Q: What does HSE06, with r2SCAN's spin-orbit correction give for tetragonal TaLaN2S [P4mm] (light: lamp, lifetime: 1, gap: HSE06, bands: semilocal)?
A: The calculated band gap in the cell is 1.60 eV.

Task: estimate the HSE06, with r2SCAN's spin-orbit correction result for rhombohedral ordered Hg0.2Cd0.8Te [R3m].
Answer: calculated band gap in the cell 0.88 eV
Measurements on Hg0.2Cd0.8Te (alloy, F-43m) find a band gap of 1.05 eV (300 K, optical transmission).